compound & method & unit cell volume [Å³] \\
\hline
K2TaAgS4 (Fddd, 64 atoms per cell, diffraction) & experiment & 1772 \\